| Compound | Space group | System | Functional | Remark | Result | expt. |
|---|---|---|---|---|---|---|
| InBN2 | #115 | (001) biaxial strain, ε = -1% | r2SCAN | - | mean atomic volume 10 A^3/atom | - |
| Mo3P | Pm-3n | - | r2SCAN | - | calculated E_gap 0.0 eV | Mo3P (I-42m): band gap 0 eV (a metal, no gap) |
| Ba14Tm5TaO24 | #148 | - | HSE06 | 4f levels left out | calculated direct band gap 4.72 eV | - |
| BaAuSn | #194 | - | r2SCAN | - | mean atomic volume 32 A^3/atom | - |